Calculated properties

With HSEsol, we obtain for C₈H₈ClNO₆ in P1̄ (at p = 6 GPa) a calculated direct gap Eg,dir of 3.711 eV.

Measurements on unstrained SZn (sphalerite, F-43m) find a band gap of 3.7 eV (0 K). With DFT (PBEsol), we obtain for 15R-SZn in R3m (+1.6% (0001) biaxial strain, out-of-plane dimension fixed) a calculated direct gap Eg,dir of 2.029 eV.

With r2SCAN with spin–orbit coupling, we obtain for BaO₈P₂Pd in C2/m (remark: The undoped crystal's own electrons and holes change the coefficient by 10 μV/K or more up to 10¹⁸ per cm³ at 900 K, and the second set's often at heavier doping and lower temperature too. Those values hang on the gap, and on giving electrons and holes the same relaxation time. r2SCAN usually makes a gap too narrow. HSE06 gives these bands a gap of 2.62 eV) an intrinsic thermopower at 600 K of -312 μV K⁻¹ and an intrinsic thermopower at 900 K of -178 μV K⁻¹.

Calculations on Ag3NpSe4 in C2/m with DFT (r2SCAN) yield a bulk resistivity times mean free path along the axis where the product is largest of 57.4 ×10⁻¹⁶ Ω m² and a degree of spin polarization of the current of 1 %.

Calculations on AlGa₂Ir₂La₂ in Cm with HSE12s yield a calculated band gap Eg of 0.00 eV.

With DFT (r2SCAN), we obtain for AuHfNTi₂ in P4/mmm an interband contribution to ε2 at 0.5 eV of 24, an interband contribution to ε2 at 0.75 eV of 20, an interband contribution to ε2 at 1 eV of 35, an interband contribution to ε2 at 1.25 eV of 25, an interband contribution to ε2 at 1.5 eV of 24 and an interband contribution to ε2 at 2 eV of 21.

Calculations on Si₀.₁₄₇C₀.₈₅₃:H glass (32 at.% H, 2.470 g/cm3) with r2SCAN+rVV10 (remark: a learned potential made the glass; the glass is under strong stress) yield a Cahill-Pohl minimum thermal conductivity at 300 K of 1.9 W m⁻¹ K⁻¹, a glass-limit thermal conductivity from Cahill's formula for T ≫ ΘD of 3.7 W m⁻¹ K⁻¹, a longitudinal acoustic velocity of 11.1 km/s and a transverse sound velocity of 6.24 km/s.

Calculations on AgKRbSb in P2₁/m with r2SCAN+rVV10 yield an electron effective mass m* of 0.41 m_0.

With DFT (r2SCAN), we obtain for La₈Mg in I4/mmm a volume per atom of 35.5 Å^3/atom.

With r2SCAN+rVV10, we obtain for the Be₄Te₅Zn (112̄0) surface in R3m a VBM depth below vacuum of 5.46 eV.

With DFT (PBEsol), we obtain for Cu₂HgPbSe₂Te₂ in C2 a density of electronic states g(E) within roughly 0.2 eV on either side of the Fermi level of 0.286 states/eV per atom.

Calculations on BiPSr₂Zn in P2₁/m with r2SCAN shifted to the HSE06 gap with spin–orbit coupling yield a static refractive index n(0) of 3.28, an optical dielectric constant of 10.8, a refractive index at 589 nm of 3.54, a Δn (long-wavelength limit) of 0.832, a birefringence at a wavelength of 589 nm of 0.553 and an E_onset (direct absorption, α = 1/μm) of 0.95 eV.

Calculations on CdNi₄Sc in F4̄3m with DFT (r2SCAN) yield a mean Bader charge on scandium atoms of 1.58 e, a mean Bader charge on nickel atoms of -0.42 e and a mean Bader charge on cadmium atoms of 0.09 e.

Calculations on an atomically thin sheet of Co₂NbTe₃ in P2₁/m (1-layer slab) with rVV10 yield a cleaving energy of 0.48 J/m^2.

With hybrid DFT (HSE06), we obtain for Ti migration by the interstitial mechanism in Si3N4 (β-phase, charge +2, unpaired electrons: 2) (remark: this method missed its lab check) a [0 0 1] migration barrier of 0.70 eV.

Calculations on Co₂MnZn in Imm2 with DFT (r2SCAN) yield an interband contribution to ε2 at 0.5 eV of 20, an interband contribution to ε2 at 0.75 eV of 25, an interband contribution to ε2 at 1 eV of 19, an interband contribution to ε2 at 1.25 eV of 18, an interband contribution to ε2 at 1.5 eV of 22 and an interband contribution to ε2 at 2 eV of 15.

Measurements on Nb2O7Sr2 (Cmc21) find a = 3.933, b = 26.726, c = 5.683 Å (diffraction, on the paper's own axes). Measurements on unstrained Nb2O7Sr2 (Cmc21) find a density of 5.206 g/cm³ (from XRD lattice parameters). Calculations on layered perovskite Nb₂O₇Sr₂ in Cmc2₁ (-2.4% strain applied along the [001] axis) with DFT (r2SCAN) yield a unit-cell edge length a of 3.997 Å, a b of 27.05 Å, a unit-cell parameter c of 5.598 Å, a theoretical density of 5.191 g/cc, a ⟨dNN⟩ of 2.014 Å and a min. O–1NN distance of 1.822 Å.

Calculations on AgCo₂Hf₂ in P4/mbm with r2SCAN with spin–orbit coupling yield an orbital moment μL of Co for spins parallel to the c axis of 0.063 μ_B, a local orbital moment on Hf for spin quantisation along the a axis of -0.002 μ_B and a local orbital moment on Co for spin quantisation along the a axis of 0.064 μ_B.

With DFT (r2SCAN), we obtain for β-GeO₈P₂Sr an optical dielectric constant of 2.80, an ionic dielectric constant of 7.94, a refraction index of 1.67, a n_max − n_min of 0.023, a reflectance R (hν < Eg) of 0.064 and an electronic polarisability of 13.1 Å³ per formula unit.

With r2SCAN with HSE06 band edges, we obtain for substitutional barium on the rubidium site in CdCsH₅Rb₂ in I4/mcm (μi fixed by the host's decomposition phases) (remark: further charges may be stable) a defect formation enthalpy with the Fermi energy at midgap of 0.29 eV.

With DFT (r2SCAN), we obtain for glassy Co-B-Hf (18 at.% B and 7 at.% Hf, balance Co) (remark: a learned potential made the glass) a density (d) of 9.272 g/cc and an E_form of -0.040 eV per atom.

With r2SCAN+rVV10, we obtain for Sr8AsP5 in I-4 a K0 of 44 GPa.

With DFT (LDA), we obtain for Mg4Sn3 in Immm (at 2 GPa) a density of electronic states g(E) within roughly 0.2 eV on either side of the Fermi level of 0.366 states/eV per atom.

With DFT (r2SCAN), we obtain for dolomite-type MgCd(CO3)2 in R-3 a ∂Eg/∂p of 60.4 meV/GPa, a calculated dE_g/d ln V of -6.44 eV, a calculated direct band gap deformation potential ∂Eg,dir/∂ln V of -6.42 eV and a K of 107 GPa.

With r2SCAN+rVV10, we obtain for Ge-Te-Sn-Se glass (35 at.% Te, 15 at.% Sn and 15 at.% Se, balance Ge) (remark: a learned potential made the glass; this method failed its lab check; its conductivities tend to be low) a kAF (T = 100 K) of 0.167 W m⁻¹ K⁻¹, a kAF (T = 150 K) of 0.175 W m⁻¹ K⁻¹, a kAF (T = 200 K) of 0.178 W m⁻¹ K⁻¹, a kAF (T = 250 K) of 0.179 W m⁻¹ K⁻¹, a kAF (T = 400 K) of 0.181 W m⁻¹ K⁻¹ and a kAF (T = 500 K) of 0.181 W m⁻¹ K⁻¹.

With DD-RSH-CAM, we obtain for O vacancy in Rb2WO4 in C2/m (site 4i at 0.17 0 0.63) (remark: further charges may be stable) a (0/+2) thermodynamic transition level above the valence band edge of 4.82 eV, a (0/+2) thermodynamic transition level below the conduction band edge of 3.92 eV, a (-1/0) thermodynamic transition level above the valence band edge of 8.12 eV and a (-1/0) thermodynamic transition level below the conduction band edge of 0.62 eV.

Calculations on CdCu₂GeS₂Se₂ in Fmm2 (superlattice with a 1 + 1 repeat) with PBE0 yield a calculated band gap Eg of 1.93 eV.

With hybrid DFT (HSE06), we obtain for Sc on Hf's site next to Y on Zr's site in HfZrO4 in Pc (an ordered alloy) a binding energy Eb (energy released on pairing) for Sc_Hf× + Y_Zr× → (Sc_Hf-Y_Zr)× of 0.71 eV and a binding energy Eb (energy released on pairing) for Sc_Hf′ + Y_Zr′ → (Sc_Hf-Y_Zr)′′ of -0.12 eV.

Calculations on UMn4P2 in P42/mnm with DFT (r2SCAN) (remark: metallic, and in good metals electrons carry most of the heat) yield a bulk/shear modulus ratio of 1.28, a longitudinal elastic wave velocity (vl) of 4.63 km/s, a shear wave velocity of 2.86 km/s, an average sound velocity of 3.16 km/s, a Debye temperature θD of 381 K and a κL,min of 0.95 W m⁻¹ K⁻¹.

With r2SCAN+rVV10 with HSE06 band edges, we obtain for substitutional chlorine on the oxygen site in Au₂O₇Se₂ in Pba2 (crystallographic site 2a located at 0, 0, 0.69) a number of unpaired electrons per defect of charge +1 of 0.00, a number of unpaired electrons per defect of charge 0 of 1 and a number of unpaired electrons per defect of charge -1 of 2.

Calculations on the MoB₂(101̄4)/RuAl(110) interface with r2SCAN+rVV10 yield an interfacial cleavage energy of 3.93 J/m^2, a work of adhesion Wad (at most 2γ_metal) of 3.93 J/m^2, an equilibrium contact angle of 63 deg and an interface spacing of 1.85 Å.

Calculations on Ac2CuSnO6 in C2/m with DFT (r2SCAN) yield a hole effective mass at 6° from the a* axis of 1.0 m_0, an effective hole mass along a direction tilted 6° from the c axis of 2.8 m_0 and a hole effective mass along the b axis of 2.8 m_0.